Values from experiment

Ti3Au (A15, Pm-3n, Z = 2) | measured | volume of the conventional unit cell 131.8 Å³
Cl (Cmce, 8 atoms per cell, diffraction) | measured | volume of the conventional unit cell 232.4 Å³
C18H12CuN6S4 (P-1, Z = 1, 100 K, diffraction) | measured | volume of the conventional unit cell 520 Å³
FeSbO2F2 (C2/c, Z = 4, 293 K, diffraction) | measured | volume of the conventional unit cell 315.5 Å³
Eu3Ga4Ni4 (I-43m, Z = 2, diffraction) | measured | volume of the conventional unit cell 422.7 Å³
CuAl2O4 (H1_1 (spinel type), Fd-3m, Z = 8, diffraction) | measured | volume of the conventional unit cell 529.5 Å³
CaCu3Cr4O12 (CaCu3Mn4O12 type, Im-3, 40 atoms per cell) | measured | volume of the conventional unit cell 383.4 Å³
W3P (α-V3S type, I-42m, 32 atoms per cell) | measured | volume of the conventional unit cell 466.5 Å³